- body-centered cubic Li: PBEsol Gruneisen gamma at 300 K 0.786, heat capacity at 300 K under constant pressure 23.48 J/(mol K), standard entropy at 298.15 K 27.28 J/(mol K) [observed: Grüneisen parameter 0.9 (bcc), heat capacity 24.8 J/(mol K) (298.15 K, evaluated compilation), standard entropy 29.1 J/(mol K) (298.15 K, evaluated compilation)]
- K2HCl in P4/mmm, No. 123: PBEsol Gruneisen gamma at 300 K 1.564, heat capacity at 300 K under constant pressure 94.84 J/(mol K), standard entropy at 298.15 K 141.80 J/(mol K)
- zincblende ZnS, pressure: 5 GPa: PBEsol Gruneisen gamma at 300 K 0.556, heat capacity at 300 K under constant pressure 44.30 J/(mol K), standard entropy at 298.15 K 57.08 J/(mol K) [observed: ZnS (F-43m) at ambient pressure: heat capacity 46 J/(mol K) (298.15 K, evaluated table of thermochemical data), standard entropy 57.7 J/(mol K) (298 K, more stable of two crystalline forms); ZnS (zincblende, F-43m) at ambient pressure: Grüneisen parameter -0.14 (low-temperature limit, from thermal expansion)]